Calculated properties

BaMg2Pb2 [P4/nmm, No. 129], hole-type charge carriers / HSE06+SOC / S (300 K, doping 1e+21 cm⁻³) -45 uV/K
gamma-gallium selenide / r²SCAN and r²SCAN+rVV10 (remark: signs depend on the cell's orientation) / electronic part of the linear electro-optic coefficient r22 -2.21 pm/V / electronic part of the linear electro-optic coefficient r33 0.19 pm/V / electronic part of the linear electro-optic coefficient r51 0.13 pm/V / electronic part of the linear electro-optic coefficient r13 0.10 pm/V
La2Pd3Cu2 [Cmcm, No. 63] / r2SCAN / La 5d orbital occupancy per atom 2.1 / occupied La 5d band center relative to the Fermi level -2.61 eV / La 4f orbital occupancy per atom 0.2 / occupied La 4f band center relative to the Fermi level -2.39 eV / Pd 4d orbital occupancy per atom 9.3 / occupied Pd 4d band center relative to the Fermi level -3.17 eV
C16H8N2 [P-1] / r²SCAN+rVV10 / calculated E_g (direct) 1.57 eV
C5H4N2O3Te2 [P-1, No. 2], at 2 GPa / HSEsol / calculated band gap 2.08 eV
Y3Mg7Pt4 [C2/m, No. 12] / r2SCAN / CIE L* 83 / a* value 1 / yellowness (b*) 9 / CIE 1976 a,b chroma 9
TiCu [P4mm, No. 99] / r2SCAN / mean atomic volume 14.2 Å³/atom; vs measured: TiCu (P4/mmm): volume = 14.08 Å³/atom (diffraction)
Sc8Co2Sn [C2/m, No. 12] / r2SCAN / logarithmic volume derivative of the magnetic moment 2.49 / bulk modulus −V(∂P/∂V) 68.4 GPa
Zr2Ag [Cmcm, No. 63] / r2SCAN / Zr–Ag nearest-neighbor distance 2.97 Å / Zr–Zr nearest-neighbor distance 3.10 Å
ScPdZnGa [F-43m, No. 216] / r2SCAN / mean atomic volume 15.7 Å³/atom
Ca3ZnO [Pm-3m, No. 221] / HISS / bulk modulus B 50 GPa
GaAs (001) contacted by VH2 / r2SCAN / interfacial energy 1.23 J/m^2
Na2Co5Mo4O16Cl4 [P-1] / r²SCAN+U / electron DOS effective mass 4.3 m_0 / conduction band effective density of states N_c at 300 K 2.2e+20 cm⁻³ / energy offset of the next same-spin conduction band 0.01 eV / E_CBM(opposite spin) − E_CBM 0.10 eV / hole effective mass m_h* 3.8 m_0 / density of states effective mass of holes 2.1 m_0
Ba2InGaO5 [Imma, No. 74], Co dopant on a Ga site, in the growth that favours it most / r²SCAN with HSE06 band edges / charge-state +1 formation energy (E_F at the VB maximum) -0.72 eV / charge-state -1 formation energy (E_F at the VB maximum) 2.24 eV
RbZn(HSeO3)2Cl [P2/c, No. 13], Rb-site vacancy / r²SCAN with HSE06 band edges (remark: further charges may be stable) / zero-phonon line (ZPL) for electron capture at q = 0 4.62 eV / reorganisation energy λ for electron capture by a centre of charge 0 1.64 eV / average vibrational quantum for electron capture by a centre of charge 0 70 meV / classical energy barrier to non-radiative electron capture by the defect in charge state 0 1.36 eV / luminescence peak if a centre of charge 0 captures an electron radiatively 2.98 eV / emission FWHM at 300 K for electron capture in charge state 0 0.85 eV
MgAuAl4Ge2 [R-3m, No. 166] / r2SCAN / ρλ along the worst axis 45.3 ×10⁻¹⁶ Ω m²